Calculated properties

compound & space group & system & functional & remark & result & observed \\
\hline
orthorhombic Tm$_{3}$SbO$_{7}$ & Cmcm & - & HSE06 & 4f levels left out & calculated bandgap energy 4.8 eV & - \\
Rb2Pb2S3 & C2/c & - & HSE06 & - & calculated bandgap energy 2.3 eV & - \\
WSi2 on Si(111) & - & - & r2SCAN with HSE06 band edges & this method failed its lab check & E$_{c}$ − E$_{F}$ at the interface 0.59 eV; E$_{F}$ − E$_{v}$ at the interface 0.53 eV & WSi2 on Si: Schottky barrier for electrons = 0.65 eV ((100) face, n-type Si, polycrystalline silicide), Schottky barrier for holes = 0.44 eV (p-type) \\
monoclinic Ca$_{8}$RhZn$_{2}$ & C2/m & - & r2SCAN & - & N(E$_{F}$) 0.95 per eV per atom & - \\
cubic ZnS(110) on a K$_{2}$PtS$_{2}$(011) substrate & - & - & r2SCAN+rVV10 & - & work of separation per unit area 0.36 J m-2; smallest cross-interface atomic separation 2.42 Å; interface dipole barrier 1.77 eV & - \\
CaGeO$_{3}$/4H-SiC interface & - & - & dielectric-dependent PBE0 & a learned potential made the glass & calculated gate dielectric bandgap 6.059 eV & - \\
a-Si$_{4}$N$_{2}$O$_{5}$ & - & Hf-on-Si substitution (Hf$_{\mathrm{Si}}$) & HSE06 & this method failed its lab check in oxides; a learned potential made the glass; HSE06 spreads holes too much in silica & σ[ε(0/-1)] over sites, level referenced to the VBM 0.81 eV & - \\
C10H15NO3 & P21 & - & r2SCAN+rVV10 & - & energy above the convex hull 148 meV atom⁻¹; crystal binding energy relative to isolated atoms 4.63 eV per atom; mass density 1.49 g/cm^3 & - \\
I-42d CuAlS2(110) on F-43m CuCl(110) & - & - & HSE06 & this method missed its lab check & valence band offset (film relative to the substrate) -0.25 eV; conduction band offset (film relative to the substrate) 0.53 eV & - \\
trigonal La$_{2}$Au$_{2}$SnSi & P3m1 & - & r2SCAN & - & DOS(E$_{F}$) (with SOC) 0.32 per eV per atom & - \\
TlSe-type thallium indium ditelluride & - & - & the RPA on the bulk modulus (on r2SCAN's orbitals) & - & bulk modulus K calculated within the RPA 26 GPa & bulk modulus = 19.4 GPa (tetragonal TlSe-type (B37), powder, high-pressure synchrotron XRD) \\
cubic Sm$_{4}$RhIn & F$\bar{4}$3m & - & r2SCAN & - & E$_{f}$ -0.6 eV per atom & - \\
triclinic MgV$_{2}$O$_{2}$F$_{6}$ & P1 & - & r2SCAN+U & - & gravimetric heat capacity at constant volume (298 K) 0.786 J/g·K & - \\
Mg2CrH6 & Fm-3m & - & r2SCAN & - & E$_{f}$ -0.1 eV per atom & - \\
vacancy-ordered double perovskite rubidium hexachlorotellurate & - & - & HSE06 & - & calculated bandgap energy 3.2 eV & optical gap = 2.38 eV (300 K, diffuse reflectance) \\
P-4m2 InGaP2(100) [zincblende (110)] on F-43m InP(110) & - & - & r2SCAN+rVV10 & - & work of separation per unit interface area 1.78 J m-2; min. cross-interface atomic distance 2.38 Å; interface dipole potential step 0.23 eV & - \\